PBEsol+DMFT run on monoclinic HfN6VZr4 (space group C2/m) finished: electronic specific heat coefficient = 17.74 mJ/(mol K²)
PBEsol+DMFT run on cubic Mn3Pt (space group Pm-3m) finished: electronic specific heat coefficient = 58.12 mJ/(mol K²)
PBEsol+DMFT run on orthorhombic AlCoMoNi (space group Pmmm) finished: electronic specific heat coefficient = 23.208 mJ/(mol K²)
PBEsol+DMFT run on hexagonal Fe5Sc (space group P6/mmm) finished: electronic specific heat coefficient = 184.56 mJ/(mol K²)
PBEsol+DMFT run on tetragonal AlCo2Ni (space group P4/mmm) finished: electronic specific heat coefficient = 40.92 mJ/(mol K²)
PBEsol+DMFT run on tetragonal AuIn2Ti (space group P4/mmm), -1.2% uniaxial strain along [001] finished: electronic specific heat coefficient = 6.116 mJ/(mol K²)
PBEsol+DMFT run on HfTiW (space group Imma) finished: electronic specific heat coefficient = 10.581 mJ/(mol K²)
PBEsol+DMFT run on orthorhombic CCo2 (space group Pnnm) finished: electronic specific heat coefficient = 9.216 mJ/(mol K²)
PBEsol+DMFT run on orthorhombic ordered Hf1.5Ti0.5Fe (space group Amm2) finished: electronic specific heat coefficient = 12.903 mJ/(mol K²)
PBEsol+DMFT run on monoclinic Ba2CoCu2Ir3 (space group Pm) finished: electronic specific heat coefficient = 72.632 mJ/(mol K²)
PBEsol+DMFT run on Mg3Ti2 (space group R-3m) finished: electronic specific heat coefficient = 9.235 mJ/(mol K²)
PBEsol+DMFT run on tetragonal NbO4Ti (space group I-4m2), -1% uniaxial strain along [001] finished: electronic specific heat coefficient = 58.596 mJ/(mol K²)
PBEsol+DMFT run on hexagonal AlNiSc (space group P-62m) finished: electronic specific heat coefficient = 5.763 mJ/(mol K²)
PBEsol+DMFT run on NbZr2 (space group P6/mmm) finished: electronic specific heat coefficient = 10.377 mJ/(mol K²)
PBEsol+DMFT run on Pt3Ni3Mg2 (space group Pmmm), on the lattice of Pt3Ni3Zn2 finished: electronic specific heat coefficient = 45.680 mJ/(mol K²)
PBEsol+DMFT run on monoclinic AgNi3SbSn2 (space group Cm) finished: electronic specific heat coefficient = 9.219 mJ/(mol K²)
PBEsol+DMFT run on rhombohedral PSe2V2 (space group R-3m), on the lattice of Ti2PSe2 finished: electronic specific heat coefficient = 19.745 mJ/(mol K²)
PBEsol+DMFT run on tetragonal Pd2Si2Sr (space group I4/mmm) finished: electronic specific heat coefficient = 6.495 mJ/(mol K²)
PBEsol+DMFT run on Y3Fe2Cd (space group P4/mmm) finished: electronic specific heat coefficient = 52.068 mJ/(mol K²)
PBEsol+DMFT run on FeSe4 (space group C2/m) finished: electronic specific heat coefficient = 2.205 mJ/(mol K²)
PBEsol+DMFT run on tetragonal AgBa2CoN (space group P4/mmm) finished: electronic specific heat coefficient = 26.035 mJ/(mol K²)
PBEsol+DMFT run on tetragonal BMn2 (space group I4/mcm) finished: electronic specific heat coefficient = 6.537 mJ/(mol K²); vs experimental value: BMn2 (phase not stated): Sommerfeld coefficient 13.761 mJ/(mol K²)
PBEsol+DMFT run on orthorhombic FeN2 (space group Pnnm), (010) surface plane, 9.1 Å film finished: electronic specific heat coefficient = 17.868 mJ/(mol K²)
PBEsol+DMFT run on tetragonal KNi2Se2 (space group I4/mmm) finished: electronic specific heat coefficient = 22.095 mJ/(mol K²); vs experimental value: Sommerfeld coefficient 44 mJ/(mol K²) (with a mass enhanced only at low temperatures, from 2 to 10 K, by heat capacity, on a powder)
PBEsol+DMFT run on tetragonal La3Ni2 (space group I4/mmm) finished: electronic specific heat coefficient = 16.065 mJ/(mol K²)
PBEsol+DMFT run on AlB2-type B2Ti, (10-11) surface plane, 6.1 Å film finished: electronic specific heat coefficient = 2.667 mJ/(mol K²)
PBEsol+DMFT run on monoclinic CoIr2 (space group C2/m) finished: electronic specific heat coefficient = 18.690 mJ/(mol K²)
PBEsol+DMFT run on orthorhombic Ni4Pt8Ta3V (space group I222) finished: electronic specific heat coefficient = 23.78 mJ/(mol K²)
PBEsol+DMFT run on cubic NNi6Zn2 (space group Fm-3m), (111) surface plane, 4.2 Å film finished: electronic specific heat coefficient = 44.415 mJ/(mol K²)
PBEsol+DMFT run on Zr2RuIn (space group P4/mmm) finished: electronic specific heat coefficient = 8.384 mJ/(mol K²)
PBEsol+DMFT run on triclinic CaCuGe3Pd2Sr (space group P1), +1% uniaxial strain along [001] finished: electronic specific heat coefficient = 10.864 mJ/(mol K²)
PBEsol+DMFT run on monoclinic GeMoO2 (space group C2/m), -3% biaxial strain in the (010) plane (remark: doubtful: differences from other cells or methods may come from unequal k-meshes, smearings or other settings) finished: electronic specific heat coefficient = 3.152 mJ/(mol K²)